SnGe7 in P-43m; r²SCAN; average linear thermal expansion coefficient at 300 K: 7.0 ×10⁻⁶ K⁻¹; mean coefficient of linear thermal expansion from 300 to 1000 K: 7.6 ×10⁻⁶ K⁻¹; fully quasi-harmonic thermal expansion coefficient at 300 K: 7.2 ×10⁻⁶ K⁻¹; electronic part of the thermal expansion: 0.1 ×10⁻⁶ K⁻¹; average Gruneisen parameter at 300 K: 0.85; (∂P/∂T)_V at 300 K: 1.3 MPa/K
Bi4Ge3O12 in I-43d; r²SCAN; average linear thermal expansion coefficient at 300 K: 7.1 ×10⁻⁶ K⁻¹; mean coefficient of linear thermal expansion from 300 to 1000 K: 8.1 ×10⁻⁶ K⁻¹; fully quasi-harmonic thermal expansion coefficient at 300 K: 7.4 ×10⁻⁶ K⁻¹; average Gruneisen parameter at 300 K: 0.57; (∂P/∂T)_V at 300 K: 1.2 MPa/K; zero-point volume expansion: 0.51 % of volume; vs observed: linear thermal expansion coefficient 7 10⁻⁶/K, Grüneisen parameter 1.18 (298 K)
tetragonal elemental tantalum in P4_2/mnm; r²SCAN; average linear thermal expansion coefficient at 300 K: 5.3 ×10⁻⁶ K⁻¹; mean coefficient of linear thermal expansion from 300 to 1000 K: 5.5 ×10⁻⁶ K⁻¹; fully quasi-harmonic thermal expansion coefficient at 300 K: 5.5 ×10⁻⁶ K⁻¹; average Gruneisen parameter at 300 K: 1.48; (∂P/∂T)_V at 300 K: 3.3 MPa/K; zero-point volume expansion: 0.15 % of volume; vs observed: Ta (Im-3m): linear thermal expansion coefficient 6.6 10⁻⁶/K (293 K, selected literature value), Grüneisen parameter 1.75 (from cV/beta extrapolated to 0 K)
AlB2-type hafnium diboride; r²SCAN; average linear thermal expansion coefficient at 300 K: 5.0 ×10⁻⁶ K⁻¹; mean coefficient of linear thermal expansion from 300 to 1000 K: 6.6 ×10⁻⁶ K⁻¹; fully quasi-harmonic thermal expansion coefficient at 300 K: 5.1 ×10⁻⁶ K⁻¹; average Gruneisen parameter at 300 K: 1.38; (∂P/∂T)_V at 300 K: 3.7 MPa/K; zero-point volume expansion: 0.75 % of volume; vs observed: linear thermal expansion coefficient 5.73 10⁻⁶/K (hexagonal, ceramic)
wurtzite BeO in P63mc; r²SCAN; average linear thermal expansion coefficient at 300 K: 4.8 ×10⁻⁶ K⁻¹; mean coefficient of linear thermal expansion from 300 to 1000 K: 8.1 ×10⁻⁶ K⁻¹; fully quasi-harmonic thermal expansion coefficient at 300 K: 4.8 ×10⁻⁶ K⁻¹; average Gruneisen parameter at 300 K: 1.01; (∂P/∂T)_V at 300 K: 3.1 MPa/K; zero-point volume expansion: 1.45 % of volume; vs observed: linear thermal expansion coefficient 9 10⁻⁶/K (average value), Grüneisen parameter 1.27 (bromellite, 298 K)
BiCuO3 in Pnma; r²SCAN; average linear thermal expansion coefficient at 300 K: 6.4 ×10⁻⁶ K⁻¹; mean coefficient of linear thermal expansion from 300 to 1000 K: 7.8 ×10⁻⁶ K⁻¹; fully quasi-harmonic thermal expansion coefficient at 300 K: 6.6 ×10⁻⁶ K⁻¹; average Gruneisen parameter at 300 K: 0.36; (∂P/∂T)_V at 300 K: 0.80 MPa/K; zero-point volume expansion: 0.67 % of volume
trititanium aluminide in P6_3/mmc; r²SCAN; average linear thermal expansion coefficient at 300 K: 8.3 ×10⁻⁶ K⁻¹; mean coefficient of linear thermal expansion from 300 to 1000 K: 9.2 ×10⁻⁶ K⁻¹; fully quasi-harmonic thermal expansion coefficient at 300 K: 8.5 ×10⁻⁶ K⁻¹; electronic part of the thermal expansion: 0.2 ×10⁻⁶ K⁻¹; average Gruneisen parameter at 300 K: 1.29; (∂P/∂T)_V at 300 K: 3.0 MPa/K; vs observed: linear thermal expansion coefficient 12 10⁻⁶/K (296 to 1273 K)